Simulation summary

| Compound | Space group | Case | Functional | Remark | Sommerfeld coefficient γ [mJ/(mol K²)] | experiment |
|---|---|---|---|---|---|---|
| Ru₃Ge | No. 225 | - | PBEsol+DMFT | - | 28.788 | - |
| VSc₂C₂ | No. 15 | - | PBEsol+DMFT | - | 6.570 | - |
| Ti3Sn | Pm-3m | +3.38% shear strain between [110] and [001] | PBEsol+DMFT | - | 19.024 | - |
| AlPd₂Y | No. 194 | (0001)-plane biaxial strain: -1% | PBEsol+DMFT | - | 5.012 | - |
| Al₁₀PtNiTi₂ | No. 139 | - | PBEsol+DMFT | - | 21.08 | - |
| WV₂HfN₄ | No. 25 | - | PBEsol+DMFT | - | 11.768 | - |
| CrB-type manganese monoboride (MnB) | - | (010)-plane biaxial strain: -0.8% | PBEsol+DMFT | - | 16.614 | unstrained MnB (Pnma): Sommerfeld coefficient 5.48 mJ/(mol K²) |
| Ni₅Co | No. 123 | - | PBEsol+DMFT | - | 127.80 | - |
| Ta5Mn4Fe | P4/mmm | (110) surface, 4.3 Å film | PBEsol+DMFT | - | 44.06 | - |
| Ir3Co4Rh | P4mm | at 4.5 GPa | PBEsol+DMFT | - | 109.84 | - |
| Pt₂NbGe₃ | No. 6 | - | PBEsol+DMFT | - | 6.564 | - |
| PtPd₄Se | No. 12 | - | PBEsol+DMFT | - | 10.752 | - |
| Al₃Cu₂Co(112̄0) | No. 156 | 6.8 Å thick film | PBEsol+DMFT | - | 21.246 | - |
| CrNa₃O₄(100) | No. 121 | 12.5 Å thick film | PBEsol+DMFT | doubtful: the result may have an error that comes from the set-up or the analysis | 50.896 | - |
| InGaMn | No. 38 | - | PBEsol+DMFT | - | 49.32 | - |
| Ni2Co3 | I4/mmm | on the lattice of Rh2Co3 | PBEsol+DMFT | - | 136.70 | - |
| iron(II) sulfide (FeS) | No. 194 | - | PBEsol+DMFT | - | 7.964 | FeS (P4/nmm): Sommerfeld coefficient 5.1 mJ/(mol K²) (at a low temperature, from the heat capacity, on a single crystal) |
| Ti6Ga2C | Fm-3m | - | PBEsol+DMFT | - | 70.416 | - |
| AgFeCaSi₂ | No. 119 | - | PBEsol+DMFT | not the ground state | 25.080 | - |
| AlPt₂Ti | No. 123 | - | PBEsol+DMFT | - | 8.864 | - |
| HgNi₄Sb | No. 12 | - | PBEsol+DMFT | - | 15.030 | - |
| delafossite CoPdO₂ | - | (101̄0)-plane biaxial strain: +0.8% | PBEsol+DMFT | - | 1.448 | unstrained CoPdO2 (R-3m): Sommerfeld coefficient 1.28 mJ/(mol K²) |
| MoNbN | No. 129 | - | PBEsol+DMFT | - | 2.088 | - |
| VTaNb | No. 74 | - | PBEsol+DMFT | - | 11.664 | - |